tetragonal sodium aluminum germanide NaAlGe (P4/nmm, #129) was studied in B3LYP, where its lattice parameter a equals 4.206 Å and its unit cell dimension c equals 7.417 Å. In experiments on it, a = 4.163, c = 7.415 Å (anti-PbFCl type, tetragonal, XRD). Within HSE06+D3, In2Ga2SSe3 (Pm) (-2.4% biaxial strain in the (001) plane) is found to have a lattice parameter a of 6.515 Å, a unit-cell edge length b of 3.733 Å, a unit cell dimension c of 8.743 Å, a volumetric mass density of 5.141 g/cc, a mean nearest-neighbour distance of 2.436 Å and a minimum distance from S to its nearest neighbors of 2.343 Å. orthorhombic barium samarium zinc oxide BaSm₂ZnO₅ (Pnma, #62) was studied in HSEsol, where its lattice parameter a equals 12.433 Å, its unit-cell edge length b equals 5.746 Å and its unit cell dimension c equals 7.139 Å. As measured, BaSm2ZnO5 (Pnma) has a = 12.592, b = 5.815, c = 7.207 Å (diffraction, on the paper's own axes). orthorhombic TlK₂PO₄ (Imm2, #44) (biaxially strained by +0.75% in the (001) plane) was studied in DFT-HSE06, where its lattice parameter a equals 5.758 Å, its unit-cell edge length b equals 8.246 Å, its unit cell dimension c equals 6.037 Å, its volumetric mass density equals 4.375 g/cc, its mean nearest-neighbour distance equals 1.928 Å and its minimum distance from O to its nearest neighbors equals 1.536 Å. L21 AlHfNi₂ was studied in DFT-PBEsol, where its lattice parameter a equals 6.023 Å. As measured, AlHfNi2 (Fm-3m) has a = 6.08 Å. Within DFT-r2SCAN, a Cd-for-Mg substitution (Cd(Mg)) in tetragonal Ca-Mg-La-Ag compound CaMgLaAg (P4mm, #99) (1/8 substitution) is found to have a lattice parameter a of 3.812 Å, a unit cell dimension c of 7.873 Å, a mean dopant-site bond length (CN = 14) of 3.604 Å and a per-atom volume change ΔV/V0 of -0.574 %. monoclinic Fe-Pt-Ni compound Fe₂Pt₅Ni₃ (C2/m, #12) (uniaxial strain ∥ [010]: -1%) was studied in DFT-PBEsol, where its lattice parameter a equals 8.450 Å, its unit-cell edge length b equals 3.631 Å, its unit cell dimension c equals 8.528 Å, its volumetric mass density equals 16.03 g/cc, its mean nearest-neighbour distance equals 2.581 Å and its minimum distance from Ni to its nearest neighbors equals 2.560 Å. Within HSE06+D3, monoclinic Sn₂ZrS₄Se₂ (C2/m, #12) is found to have a lattice parameter a of 19.24 Å, a unit-cell edge length b of 3.694 Å, a unit cell dimension c of 6.193 Å, a volumetric mass density of 4.641 g/cc, a mean nearest-neighbour distance of 2.591 Å and a lattice parameter β (conventional cell) of 91.40 deg. tetragonal Mo₃GeSi₅ (I4mm, #107) (biaxially strained by -1% in the (110) plane) was studied in DFT-r2SCAN, where its lattice parameter a equals 3.213 Å, its unit cell dimension c equals 23.43 Å, its volumetric mass density equals 6.881 g/cc, its mean nearest-neighbour distance equals 2.570 Å, its minimum distance from Mo to its nearest neighbors equals 2.580 Å and its maximum distance from Mo to its first-shell neighbors equals 2.724 Å. monoclinic tungsten aluminum oxide WAlO₄ (C2/m, #12) was studied in DFT-r2SCAN, where its lattice parameter a equals 9.112 Å, its unit-cell edge length b equals 5.720 Å, its unit cell dimension c equals 4.560 Å, its volumetric mass density equals 7.686 g/cc, its mean nearest-neighbour distance equals 1.897 Å and its lattice parameter β (conventional cell) equals 92.32 deg. When it is measured, a = 9.069, b = 5.705, c = 4.541 Å (X-ray diffraction, on the paper's own axes) and the density is 7.69 g/cm³ (single crystal). Within DFT-r2SCAN, Nb substituting for Mo in WMo2Cr (P4/mmm) (1 in 16) is found to have a lattice parameter a of 3.095 Å, a unit cell dimension c of 6.178 Å, a mean dopant-site bond length (CN = 14) of 2.874 Å and a per-atom volume change ΔV/V0 of 0.433 %. A P-for-Si substitution (P(Si)) in orthorhombic CuSiO₃ (Pmma, #51) (25% P doping) was studied in r2SCAN+D3(BJ) (remark: not the ground state), where its lattice parameter a equals 8.855 Å, its unit-cell edge length b equals 2.827 Å, its unit cell dimension c equals 4.540 Å, its mean dopant-site bond length (CN = 4) equals 1.553 Å and its per-atom volume change ΔV/V0 equals 1.389 %. rhombohedral lithium beryllium fluoride Li₂BeF₄ (R3̄, #148) was studied in optB88-vdW, where its lattice parameter a equals 13.350 Å and its unit cell dimension c equals 8.941 Å. Experiment gives it a = 13.19, c = 8.87 Å (H1_3 type). Within DFT-r2SCAN, YLuO3 (Pnma) is found to have a lattice parameter a of 5.854 Å, a unit-cell edge length b of 8.254 Å, a unit cell dimension c of 5.576 Å, a volumetric mass density of 7.689 g/cc, a mean nearest-neighbour distance of 2.193 Å and a minimum distance from Y to its nearest neighbors of 2.228 Å. Within DFT-r2SCAN, stannite-type ZnCu₂GeTe₄ is found to have a lattice parameter a of 6.027 Å, a unit cell dimension c of 11.98 Å, a volumetric mass density of 5.918 g/cc, a mean nearest-neighbour distance of 2.580 Å and a mean separation ⟨d⟩ between tellurium and its 4 closest neighbors of 2.606 Å. Experimentally, ZnCu2GeTe4 (I-42m) has a = 5.954 Å (reported as stannite, Cu/Zn disorder likely, X-ray diffraction) and a density of 6.067 g/cm³ (stannite, 300 K, X-ray). cubic Pu-Mn compound PuMn₂ (Fd3̄m, #227) was studied in DFT-PBEsol, where its lattice parameter a equals 6.760 Å, its volumetric mass density equals 15.22 g/cc and its mean nearest-neighbour distance equals 2.527 Å. As measured, PuMn2 (Cu2Mg type, Fd-3m) has a density of 11.95 g/cm³ (X-ray). Within DFT-r2SCAN, O substituting for N (site 3 of 6) in Ta3Nb4CN6 (I4mm) (3.33% O) is found to have a lattice parameter a of 3.101 Å, a unit cell dimension c of 31.47 Å, a mean dopant-site bond length (CN = 6) of 2.356 Å and a per-atom volume change ΔV/V0 of 0.118 %. Within DFT-r2SCAN, monoclinic Ta-Ir compound Ta₉Ir (C2/m, #12) is found to have a lattice parameter a of 13.88 Å, a unit-cell edge length b of 4.650 Å, a unit cell dimension c of 5.663 Å, a volumetric mass density of 17.21 g/cc, a mean nearest-neighbour distance of 2.807 Å and a lattice parameter β (conventional cell) of 105.9 deg. In substituting for Pt in orthorhombic PtSi (Pnma) (1 in 16) was studied in DFT-r2SCAN, where its lattice parameter a equals 5.674 Å, its unit-cell edge length b equals 3.644 Å, its unit cell dimension c equals 5.966 Å, its mean dopant-site bond length (CN = 10) equals 2.783 Å and its per-atom volume change ΔV/V0 equals 2.296 %. Within DFT-PBEsol, orthorhombic InS is found to have a lattice parameter a of 4.386 Å, a unit-cell edge length b of 10.67 Å, a unit cell dimension c of 3.949 Å, a volumetric mass density of 5.276 g/cc and a mean nearest-neighbour distance of 2.516 Å. Experimentally, it has a = 4.443, b = 10.642, c = 3.94 Å (diffraction, on the paper's own axes) and a density of 5.2 g/cm³ (orthorhombic, 298 K). Within r2SCAN+rVV10, rhombohedral Sn₃TeSe₅ (R3, #146) (biaxially strained by +1.5% in the (0001) plane) is found to have a lattice parameter a of 6.813 Å, a unit cell dimension c of 18.70 Å, a volumetric mass density of 5.822 g/cc, a mean nearest-neighbour distance of 2.748 Å, a minimum distance from Sn to its nearest neighbors of 2.726 Å and a maximum distance from Sn to its first-shell neighbors of 2.918 Å. Within DFT-r2SCAN, orthorhombic Ta-Ru-Pt-Ni compound TaRuPtNi (Pmmm, #47) is found to have a lattice parameter a of 3.719 Å, a unit-cell edge length b of 3.784 Å, a unit cell dimension c of 3.992 Å, a volumetric mass density of 15.84 g/cc and a mean nearest-neighbour distance of 2.653 Å. Within DFT-HSE06, triclinic Na₂Be₄B₄O₁₁ (P1, #1) is found to have a lattice parameter a of 8.821 Å, a unit-cell edge length b of 12.805 Å, a unit cell dimension c of 15.224 Å, an angle between the b and c axes of 89.98 deg, an angle β between lattice vectors a and c of 89.97 deg and a γ of 69.79 deg. Within r2SCAN+D3(BJ), monoclinic ordered NiSe₁.₅S₀.₅ (C2/m, #12) is found to have a lattice parameter a of 11.51 Å, a unit-cell edge length b of 3.491 Å, a unit cell dimension c of 11.57 Å, a volumetric mass density of 6.181 g/cc, a mean nearest-neighbour distance of 2.318 Å and a lattice parameter β (conventional cell) of 116.8 deg. tetragonal copper indium germanide Cu₉In₂Ge (P4/mmm, #123) (biaxially strained by +2% in the (110) plane) was studied in DFT-r2SCAN, where its lattice parameter a equals 3.778 Å, its unit cell dimension c equals 11.47 Å, its volumetric mass density equals 8.870 g/cc, its mean nearest-neighbour distance equals 2.608 Å, its minimum distance from In to its nearest neighbors equals 2.624 Å and its maximum distance from In to its first-shell neighbors equals 2.748 Å. ilmenite BiNaO₃ was studied in HSEsol, where its lattice parameter a equals 5.522 Å and its unit cell dimension c equals 15.886 Å. Experiment gives it a = 5.567, c = 15.989 Å (neutron powder diffraction). Within DFT-r2SCAN, tetragonal W-Ni-Mg compound WNi₃Mg₂ (P4/mmm, #123) is found to have a lattice parameter a of 2.739 Å, a unit cell dimension c of 10.71 Å, a volumetric mass density of 8.448 g/cc, a mean nearest-neighbour distance of 2.612 Å and a mean separation ⟨d⟩ between magnesium and its 12 closest neighbors of 2.679 Å. Within DFT-HSE06, FeB-type ThSi is found to have a lattice parameter a of 7.903 Å, a unit-cell edge length b of 4.145 Å and a unit cell dimension c of 5.910 Å. As measured, it has a = 7.88, b = 4.15, c = 5.89 Å (diffraction, on the paper's own axes). Within DFT-r2SCAN, tetragonal zirconium niobium antimonide ZrNbSb (I4/mmm, #139) is found to have a lattice parameter a of 4.119 Å, a unit cell dimension c of 15.00 Å, a volumetric mass density of 7.986 g/cc and a mean nearest-neighbour distance of 2.924 Å. triclinic AlInCu₂S₂Se₂ (P1, #1) (at 1.5 gigapascals) was studied in DFT-HSE06, where its lattice parameter a equals 5.551 Å, its unit-cell edge length b equals 5.554 Å, its unit cell dimension c equals 6.755 Å, its volumetric mass density equals 4.794 g/cc, its mean nearest-neighbour distance equals 2.332 Å and its minimum distance from Al to its nearest neighbors equals 2.262 Å. orthorhombic scandium lead tantalum oxide ScPb₂TaO₆ (Amm2, #38) was studied in DFT-r2SCAN, where its lattice parameter a equals 8.105 Å, its unit-cell edge length b equals 5.800 Å, its unit cell dimension c equals 5.880 Å, its volumetric mass density equals 8.846 g/cc and its mean nearest-neighbour distance equals 2.038 Å. A Fe-for-Zn substitution (Fe(Zn)) in chalcopyrite ZnGeAs₂ (I4̄2d, #122) (1/8 substitution) was studied in DFT-r2SCAN, where its lattice parameter a equals 5.687 Å, its unit cell dimension c equals 11.14 Å, its mean dopant-site bond length (CN = 4) equals 2.422 Å and its per-atom volume change ΔV/V0 equals -0.044 %.